Simulation summary

According to r2SCAN+rVV10, CsTaS3 (Pna21) has a ΔE_f of -1.37 eV/atom.
At the r²SCAN level, cubic Ge₃Np (Pm-3m, No. 221) shows a ΔE_f of -0.35 eV/atom.
According to PBE, face-centered cubic lanthanum (under biaxial strain of -1% in the (001) plane) has an electronic density of states near the Fermi level (within about 0.2 eV) of 1.927 states/eV per atom, a mean Fermi velocity ⟨v_F⟩ of 4.120 10⁵ m/s, an orientationally averaged unscreened plasma frequency of 5.405 eV, a bare in-plane plasma frequency ω_p,ab of 5.393 eV, a Drude ħω_p (c-axis component) of 5.430 eV and a directionally averaged resistivity–mean free path product of 7.723 10⁻¹⁶ Ω m².
At the MACE-MPA-0 (machine-learned potential) level, trigonal Al₂MoN₂Zr₃ (P3m1, No. 156) shows an elastic modulus C44 of 81.48 GPa, a polycrystalline Poisson's ratio ν (Hill average) of 0.281, a longitudinal sound speed in the polycrystalline material of 6.218 km s⁻¹, a transverse elastic wave velocity in the polycrystal of 3.433 km s⁻¹ and a Debye temperature (elastic) of 455.1 K.
According to VASP (PBEsol with hybrid band edges), Li/Cd co-doped CuBr (Li: 10^15.1 cm⁻³, Cd: 10^15 cm⁻³, growth temperature: 350 °C, anion share: 0.75) has a log10 hole carrier concentration (cm-3) of 16.10, an acceptor ionisation energy of 0.238 eV and a supersaturation of the dopant of -0.556 eV.
At the r2SCAN+U level, tetragonal Be₂F₆Mn (I4/mmm, No. 139) shows a mass density of 1.47 g/cm³ and a decomposition energy (negative if stable) of 87 meV/atom.
Experiment gives Al2O3 (α, R-3c) a band gap of 8.8 eV (direct). At the r²SCAN level, rhombohedral aluminum oxide (R3m, No. 160) shows a theoretical band gap of 4.84 eV.
At the r²SCAN level, tetragonal BaPbRh₂Sb (I4mm, No. 107) shows a mass density of 8.74 g/cm³, a cohesive energy E_c of 4.26 eV/atom and an electronic density of states at the Fermi level N(E_F) of 0.51 per eV per atom.
According to PBEsol, rhombohedral NOU (R-3m, No. 166) has a V/N of 12.2 Å3/atom.
According to r2SCAN+U, monoclinic FeO₆Os₂ (C2/m, No. 12) has a net magnetic moment μ of 0.45 μB/atom.
In experiments on InTe (Fm-3m), the volume is 29.22 Å³/atom (diffraction). According to PW91, rocksalt indium monotelluride has a V/N of 30.9 Å3/atom.
According to r²SCAN, orthorhombic BeF₃Rb (P2₁2₁2₁, No. 19) has a mass density of 3.14 g/cm³, a decomposition energy (negative if stable) of -2 meV/atom and a cohesive energy E_c of 4.81 eV/atom.
At the HSE06 level, Mg4SiTe2 (P3m1) shows a theoretical minimum direct band gap of 2.02 eV.
At the r2SCAN+rVV10 level, rhombohedral Cu₄KP₂ (R-3m, No. 166) shows a minimum principal-axis plasma energy ħω_p,min of 0.18 eV, a fraction of incident solar radiation absorbed by a flat surface of 56 %, a Q_LSP (−ε′/ε″) at 633 nm of 0.00 and an optical reflectance for 633 nm light of 33 %.
According to PBEsol+DMFT at 600 K, paramagnetic, tetragonal AgF₆Li₂ (P4₂/mnm, No. 136) (double counting: following, kelvin: 600) has a band gap of the paramagnetic state from DMFT of 0.0 eV, a DMFT quasiparticle mass enhancement m*/m_b of 3.2, a γ_DMFT per f.u. of 19.5 mJ/(mol K²), a largest long-lived local moment of the paramagnet along a single axis from dynamical mean-field theory of 0.7 μ_B and a maximum instantaneous local moment along a single axis (DMFT) of 1.16 μ_B.
According to PET-OMat, quasi-harmonic to first order, on a structure that the potential relaxed and DFT didn't, tetragonal HgSbTl₂ (P4/nmm, No. 129) has a mean linear thermal expansivity at 300 K calculated with a machine-learned force field (MLFF) of 28.2 10⁻⁶/K, a Grüneisen parameter γ at 300 K (MLIP) of 1.95, a thermal pressure coefficient at 300 K from a machine-learning potential of 2.69 MPa/K, a linear thermal expansion coefficient along the a axis at 300 K from a machine-learning potential of -102.1 10⁻⁶/K, a linear thermal expansion coefficient along the b axis at 300 K from a machine-learned potential of -102.1 10⁻⁶/K and an α_c (300 K, MLIP) of 288.8 10⁻⁶/K.